Calculated properties

- Sr-Ni-Pt compound SrNiPt in Imma: DFT-r2SCAN net magnetic moment μ 0.08 μB per atom
- potassium scandium molybdenum sulfide (K5Sc3Mo2S10) in C2/m: DFT-HSE06 calculated direct band gap 1.91 eV
- lithium iron palladium fluoride (LiFePdF6) in R3: r²SCAN+U density 4.23 g/cm3, energy relative to competing phases 15 meV atom⁻¹
- cubic BAs in F-43m, external pressure of 2.5 GPa: HSE06@PBE calculated direct gap E_g,dir 4.119 eV [experiment: BAs (zinc blende, F-43m) at ambient pressure: smallest direct gap 4.12 eV (300 K, spectroscopic ellipsometry)]
- Zr-Ir-Zn-Al compound ZrIrZnAl in F-43m: r²SCANh net magnetic moment μ 0.00 μB per atom
- mercury gallium fluoride (HgGaF4) in P2_1/c: DFT-r2SCAN atomic volume 15.4 A^3/atom
- cesium nickel phosphide (Cs2NiP2) in Cmcm: DFT-r2SCAN density 4.26 g/cm3, energy relative to competing phases -44 meV atom⁻¹, cohesive energy 3.15 eV/atom
- CaPd3 in P63/mmc, no spin: DFT-r2SCAN density 8.65 g/cm3, cohesive energy 4.08 eV/atom, total density of states (TDOS) at E_F 0.973 per eV per atom
- strontium nickel tantalum oxide (Sr3NiTa2O9) in P-3m1: PBEsol+DMFT at 600 K magnetic-ion contribution to the states at the poorer edge of that gap 1 %
- AgNbMoO6 in Cm: DFT-r2SCAN density 5.30 g/cm3, energy relative to competing phases 36 meV atom⁻¹, cohesive energy 5.62 eV/atom
- La2O2Se in P-3m1, uniaxially strained by +2.25% along [0001], zero transverse strain: DFT-PBEsol mean nearest-neighbour (NN) spacing 2.565 Å, shortest O nearest-neighbour distance 2.421 Å, distance from oxygen to the furthest atom in its first coordination sphere 2.421 Å
- CuBe3 in R3m: DFT-PBE calculated bandgap energy 0.00 eV
- Ni-Ga compound Ni2Ga3 in P-3m1, face: (0 0 1): DFT-r2SCAN area-weighted mean surface energy from the Wulff construction 1.41 J/m², ECS flatness 1, particle elongation (Gibbs–Wulff construction) 1.12, formation energy of a 5 nm nanoparticle -0.268 eV/atom, proportion of the equilibrium crystal habit covered by {0001} faces 7 %
- Co2VAl in Fm-3m: DFT-r2SCAN formation energy from the elements -0.44 eV/atom
- Fe5NiO6F2 in R-3m: DFT-r2SCAN formation energy from the elements -1.65 eV/atom
- Ta-Nb-Mo compound TaNbMo2 in P2/m: DFT-PBEsol lowest optical-branch frequency at the BZ center (negative for an imaginary mode) 147.7 cm⁻¹, electron-phonon coupling constant λ 0.310, mean free path of electrons at room temperature 13.59 nm